Computed values

an estimate of Ce³⁺'s light (PBEsol ΔSCF and a learned potential's force constants, scaled to measurement) gives Ca4BaSi2N6 (C2/c, #15) an estimated Ce³⁺ 5d→4f emission energy of 1.28 eV.
an estimate of Ce³⁺'s light (r2SCAN+U ΔSCF and a learned potential's force constants, scaled to measurement) predicts that La4Na4Cs8H8OF14 (Pmm2, #25) has an estimated Ce³⁺ 5d→4f emission energy of 1.62 eV.